formula & space group & system & functional & remark & result & measured \\
\hline
ScAl3(100)/PbTe(100) junction & - & - & r2SCAN+rVV10 & - & shortest interatomic distance across the interface 2.81 Å & - \\
Ag(001) bonded to Nb2O5(100) & - & - & r2SCAN+rVV10 & this method failed a lab check: a work of adhesion's change between two substrates & interfacial cleavage energy 0.78 J m-2; metal–substrate work of adhesion W_a (not exceeding 2σ_metal) 0.78 J m-2; equilibrium wetting angle θ_eq 114 ° & - \\
La2BiO2(3 1 1) & Cmcm, no. 63 & - & r²SCAN & - & surface energy γ 0.77 J m-2 & - \\
Zr3AlC2 MAX phase & P63/mmc, no. 194 & - & r²SCAN & - & reflectance (λ = 450 nm) 44 %; reflectance (λ = 550 nm) 45 %; reflectance (λ = 633 nm) 45 %; reflectance (λ = 650 nm) 45 % & - \\
Al5P2As2Sb & Imm2, no. 44 & P = 4 GPa & PET-OMAD-S (machine-learned potential) & - & isotropic average of the lattice thermal conductivity tensor at 300 K 19.89 W/mK; average lattice thermal conductivity of the isotopically pure crystal at 300 K 19.99 W/mK & - \\
hexagonal β-CuCNS & - & shear strain of +3.6% between the [0001] and [1-100] directions & r²SCAN & - & strain energy 0.561 meV atom⁻¹; τ 0.296 GPa & - \\
YF3 & Pnma & H migration by the interstitial mechanism, orthorhombic, charge +1 & r²SCAN & - & migration barrier within the (0 1 0) plane 0.41 eV; upper bound on the 3D migration barrier 0.45 eV & - \\
Ca2ScAuO6 & Fm-3m, no. 225 & - & HSE & - & computed bandgap 3.56 eV & - \\
Gd2USe5 & Pnma & - & r²SCAN & - & average electron effective mass 2.50 m_0 & - \\
AcScGa2O6 & R-3, no. 148 & - & r²SCAN & - & cell volume per atom 14.0 Å^3/atom & - \\
åkermanite-type Ba2MnGe2O7(1 0 1) & - & - & r2SCAN+U & - & surface ionisation energy 4.42 eV & - \\
amorphous AlN & - & holes trapped by the film itself, mean over sites & r²SCAN & the same calculation in HSE06 failed its lab check in oxides; a learned potential made the glass & double donor level (+2/+1) above E_v -0.26 eV; donor level (+1/0) above E_v 0.10 eV; transition level (+2/0) above E_v -0.08 eV & - \\
CoPt3GeSi3 & Pm, no. 6 & - & MACE-MPA-0 (machine-learned potential) & - & polycrystalline shear modulus in the Voigt-Reuss-Hill approximation 67.14 GPa; Hill-averaged Young's modulus 178.8 GPa; Poisson's ratio from the Hill-averaged bulk and shear moduli 0.331; longitudinal wave velocity of the polycrystalline aggregate 4.864 km s⁻¹; shear sound speed (polycrystalline) 2.443 km s⁻¹; Debye temperature (elastic) 332.4 K & - \\
Ca3MgZn & Cmcm & - & r²SCAN & - & reflectance (λ = 450 nm) 47 %; reflectance (λ = 550 nm) 56 %; reflectance (λ = 633 nm) 76 %; reflectance (λ = 650 nm) 76 % & - \\
2D heterostructure HfSe2/WTeS & - & - & r2SCAN+rVV10 with HSE06 band edges & this method failed a lab check: barrier for holes & valence-band edge of the bottom layer above that of the top layer -0.153 eV & - \\
Ni2Zr3S6 & R3c, no. 161 & - & HSE & - & computed direct band gap 1.39 eV & - \\
ZrPd4Au7 & P-1, no. 2 & - & r²SCAN & - & worst-axis resistivity scaling figure of merit ρ_0 × λ 20.8 ×10⁻¹⁶ Ω m² & - \\
Pt4CuAl3 & P4/mmm & - & HSE & - & density of states within about 0.2 eV of the Fermi energy 0.201 states/eV per atom & - \\
Sr2FeH6 & Fm-3m, no. 225 & - & r²SCAN & - & single-axis rms displacement u_rms (Sr, 298 K) 0.087 Å; single-axis rms displacement u_rms (Fe, 298 K) 0.075 Å; single-axis rms displacement u_rms (H, 298 K) 0.149 Å & - \\
Ba4SeS3I4 & C2, no. 5 & - & PET-OMat-S (machine-learned potential) & - & polycrystalline shear modulus in the Voigt-Reuss-Hill approximation 8.25 GPa; Hill-averaged Young's modulus 21.74 GPa; frequency of the highest optical mode at Γ in the computed cell 470.1 1/cm; mixing energy relative to BaSI and BaSeI in the C2/m structure 4.969 meV atom⁻¹; Poisson's ratio from the Hill-averaged bulk and shear moduli 0.318; longitudinal wave velocity of the polycrystalline aggregate 2.667 km s⁻¹ & - \\
In3ScO6 & R-3, no. 148 & - & GGA-PBEsol & - & Debye temperature (elastic) 441.4 K & - \\
SrSiO3 & P212121, no. 19 & - & r²SCAN & - & bulk modulus B_0 64 GPa & SrSiO3 (Pm-3m): bulk modulus 211 GPa (diamond-anvil cell P-V data) \\
PrTm3S6 & P21/m, no. 11 & - & HSE & 4f levels left out & computed bandgap 1.77 eV & - \\
YV6W & Pmmn, no. 59 & - & r²SCAN & - & cell volume per atom 16.2 Å^3/atom & - \\